Calculated properties

## hexagonal Sc<sub>6</sub>MgHf<sub>2</sub> [P-6m2, no. 187]
r2SCAN results
nearest-neighbour spacing d(Sc–Sc): 3.07 Å
distance between the nearest scandium and hafnium atoms: 3.11 Å
nearest-neighbour spacing d(Mg–Mg): 3.25 Å

## HfSe [P-6m2]
r2SCAN results
enthalpy of formation: -1.33 eV per atom

## CaAl2Te4 [I422]
MS2 results
remark: doubtful: it includes the strain energy of another functional's geometry
enthalpy of formation: -0.84 eV per atom

## orthorhombic Ti (titanium) [Fmmm, no. 69]
r2SCAN results
unscreened intraband plasma energy: 4.78 eV
minimum Drude plasma frequency over polarization directions: 4.41 eV
first (lowest) plasmon energy: 8.77 eV
plasmonic FOM (−Re ε/Im ε) at 633 nm: 0.10
solar absorptivity of the opaque material: 42 %
T<sub>vis</sub> of a 10 nm film: 34 %
observed: Ti (P63/mmc): plasma energy = 2.52 eV (Drude fit by eye to infrared optical constants)